Ba2YScTe5 (Cmc21) by HSE06 → theoretical band gap 1.57 eV
tetragonal Al4PtNi15 (P4/mmm) by r2SCAN → states at Fermi level with spin-orbit coupling 0.78 per eV per atom, cohesive energy with spin-orbit coupling 4.74 eV/atom
cubic gadolinium stannate (Fd-3m), 119Sn Mössbauer parameters by r2SCAN → isomer shift against CaSnO3 or SnO2 (Sn) 0.12 mm/s, quadrupole splitting (Sn) -0.70 mm/s, field gradient Vzz (Sn) 8.43 ×10²¹ V/m², field gradient's asymmetry (Sn) 0.00
Cs2Sc2NpS6 (C2/m) by r2SCAN+rVV10 → electron mass (along a) 2.6 m_e, electron mass (along b) 3.8 m_e
orthorhombic Al2GeO4 (Ama2), 300 K by r2SCAN → frequency below which heat is carried in 100 nm grains (50%) 89 cm-1, frequency below which heat is carried in 100 nm grains (90%) 268 cm-1
orthorhombic WInO4 (Cmmm) by HSE06 (remark: the magnetic order is undecided) → largest atomic moment 0.43 μB, magnetisation 0.16 T, lead of parallel spins over the best other order 0.0 meV per magnetic atom
Ba4AlNbO8 (Cmmm) by r2SCAN → mean electron effective mass 1.30 m_e
(100)-oriented cubic GaTb4S3 surface (Pm-3m) by r2SCAN → adsorption energy of whole NH3 in r2SCAN -0.86 eV
trigonal PbCaSO6 (P312) by LDA → lowest optical phonon at the zone centre (negative if imaginary) 54.46 cm⁻¹, mean electronic relative permittivity 4.368, long-wavelength refractive index (mean over directions) 2.090
triclinic Li2C6H4O8S2·2H2O (P-1), mobile holes (h⁺) by r2SCAN + spin-orbit coupling (remark: The holes are so heavy that they may hop rather than move in bands, which the calculation assumes) → Seebeck coefficient at 600 K (doping 1e+18 per cm³) 761 μV/K, Seebeck coefficient at 600 K (doping 1e+19 per cm³) 562 μV/K, Seebeck coefficient at 600 K (doping 1e+20 per cm³) 363 μV/K, Seebeck coefficient at 600 K (doping 1e+21 per cm³) 156 μV/K
hexagonal GaZnLa (P6_3/mmc), neutral La vacancy, La-rich by r2SCAN (remark: Another defect let the crystal relax to a form that is 20 meV per atom lower, so the crystal is unstable at 0 K, and these numbers are for the undistorted form) → formation energy 3.16 eV
orthorhombic In4AtBr3 (Cmmm) by r2SCAN+rVV10 → hole mass (along c) 0.20 m_e, hole mass (along a) 0.20 m_e, hole mass (along b) 0.38 m_e
amorphous Si0.81Al0.12Zr0.07OxNy (N/(N+O) = 0.66) by r2SCAN+rVV10 (remark: a learned potential made the glass) → electronic dielectric constant 3.75, static dielectric constant 9.05
tetragonal Ga12RhSc3 (P4/mmm) by r2SCAN → states at the Fermi level 0.38 per eV per atom
monoclinic V2Sc2MgO8 (C2) by r2SCAN+U → formation energy -3.07 eV/atom
monoclinic Na3BN2 (P2_1/c) by r2SCAN → electrons per atom (filled shells, B 2p) 1.6, band centre from the valence band top (filled shells, B 2p) -2.86 eV, electrons per atom (filled shells, N 2p) 4.4, band centre from the valence band top (filled shells, N 2p) -1.96 eV
monoclinic gallium(III) selenide by HSEsol → theoretical least direct gap 2.10 eV, theoretical band gap with spin-orbit coupling 2.03 eV, density 5.14 g/cm³, energy above competing phases -19 meV/atom; vs experimental value: band gap = 1.98 eV (β, 300 K, electrical)
rhombohedral magnesium sulfide (R3m) by r2SCAN → gap slope with pressure 86.6 meV/GPa, theoretical gap slope with log volume -5.18 eV, theoretical least direct gap slope with log volume -5.18 eV, hydrostatic bulk modulus 59.9 GPa; vs experimental value: MgS (Fm-3m): bulk modulus = 78.9 GPa (powder, high-pressure equation of state)
rhombohedral Rh3InCa2O8 (R3m) by r2SCAN → gap slope with pressure 12.8 meV/GPa, theoretical gap slope with log volume -1.98 eV, theoretical least direct gap slope with log volume -1.98 eV, hydrostatic bulk modulus 155 GPa
tetragonal Ga8PdSc2 (P4/mmm) by r2SCAN → plasma frequency 5.47 eV, rms Fermi velocity 7.55 ×10⁵ m/s, resistivity times mean free path 13.2 ×10⁻¹⁶ Ω m², lowest plasma frequency 3.88 eV, highest plasma frequency 6.11 eV, resistivity times mean free path along best axis 10.9 ×10⁻¹⁶ Ω m²
orthorhombic GeSi (Pmma) by r2SCAN → static dielectric constant 13.4
PtCr2O8 (C2/m) by r2SCAN+rVV10 → electron mass (along b) 0.82 m_e, electron mass (at 2° from the normal to the bc plane) 1.0 m_e, electron mass (at 2° from c) 4.3 m_e
rock-salt chromium nitride, neutral Cr vacancy, Cr-rich by r2SCAN → unrelaxed formation energy 4.91 eV
monoclinic Hg3KF7 (C2/m) by r2SCAN → electron mass (along b) 0.39 m_e, electron mass (at 9° from [10−1]) 0.46 m_e, electron mass (at 4° from [101]) 0.48 m_e